Simulation summary

ordered In₀.₂Ga₀.₈N [I-4, tetragonal] (temperature: 300) was studied in Boltzmann equation in r2SCAN, where its Tr(κ_L)/3 (r2SCAN, T = 300 K) equals 80.8 W m⁻¹ K⁻¹, its 300 K lattice thermal conductivity (LTC) in the lowest-κ direction from r2SCAN Boltzmann transport calculations equals 79.43 W m⁻¹ K⁻¹, its r2SCAN Boltzmann-transport lattice thermal conductivity anisotropy (highest/lowest direction) at 300 K equals 1.03, its average phonon linewidth-to-frequency ratio at 300 K from the Boltzmann transport equation with r2SCAN equals 0.21 % and its Wigner coherence term as a fraction of the total lattice thermal conductivity at 300 K (r2SCAN, Boltzmann transport) equals 0.13 %. Experimentally, In0.2Ga0.8N (alloy, P63mc) has a thermal conductivity of 4.7 W/(m K) (film, doped, 125 nm, along c, 295 K, time-domain thermoreflectance).